Calculated properties

Compound & Symmetry & Method & Result & lab value \\
\hline
CaMnGe & P4/nmm & HSE06 & calculated least direct gap 0.60 eV & - \\
SrO & P63/mmc & HSE06 & calculated least direct gap 4.00 eV; calculated band gap with spin-orbit coupling 4.00 eV & SrO (Fm-3m): smallest direct gap 5.79 eV (at X, at an unstated temperature, by optical measurements, on a single crystal), band gap 5.7 eV \\
Ba2GeBr6 & P21/c & HSE06 & calculated least direct gap 3.93 eV; calculated band gap with spin-orbit coupling 3.81 eV & - \\
Al2SiO5 & I41/amd & HSE06 & calculated least direct gap 7.61 eV & Al2SiO5 (Pnma): band gap 9.1 eV (single crystal, XPS valence edge plus core-level electron energy loss onset) \\
FeSi-type OsSi & P213 & OFR2 & calculated least direct gap 0.58 eV & band gap 0.34 eV (cubic) \\
CsCr3O8 & Pnma & HSE06 & calculated least direct gap 3.11 eV & - \\
C24H26Co & P-1 & HSE06 & calculated least direct gap 2.66 eV & - \\
Ga2AlSb3 & I-4m2 & HSE06 & calculated least direct gap 1.18 eV; calculated band gap with spin-orbit coupling 0.95 eV; calculated least direct gap with spin-orbit coupling 0.95 eV & - \\
AlThSbO6 & P312 & HSE06 & calculated least direct gap 5.92 eV; calculated band gap with spin-orbit coupling 5.60 eV; calculated least direct gap with spin-orbit coupling 5.80 eV & - \\
ordered Mg0.5Zn0.5Te0.75Se0.25 & P-4m2 & HSE06 & calculated least direct gap 2.34 eV & - \\
Ba3ThSe7 & Imm2 & r2SCAN+rVV10 & calculated least direct gap 1.19 eV; calculated band gap with spin-orbit coupling 1.14 eV & - \\
IrTe7Br7 & P-1 & r2SCAN+rVV10 & calculated least direct gap 1.36 eV; calculated band gap with spin-orbit coupling 1.13 eV & - \\
PaSeSBr & P3m1 & r2SCAN+rVV10 & calculated least direct gap 1.48 eV; calculated band gap with spin-orbit coupling 1.21 eV & - \\
GaF3 & R-3c & HSE06 & calculated least direct gap 7.77 eV; calculated band gap with spin-orbit coupling 7.75 eV & band gap 9.6 eV (rhombohedral) \\
ordered In0.5Al0.5As & R3m & HSE06 & calculated least direct gap 1.33 eV; density 4.74 g/cm³; energy above competing phases 27 meV/atom & - \\
Cs2RbNpO5 & Immm & HSE06 & calculated least direct gap 3.06 eV; calculated band gap with spin-orbit coupling 2.51 eV; calculated least direct gap with spin-orbit coupling 2.65 eV & - \\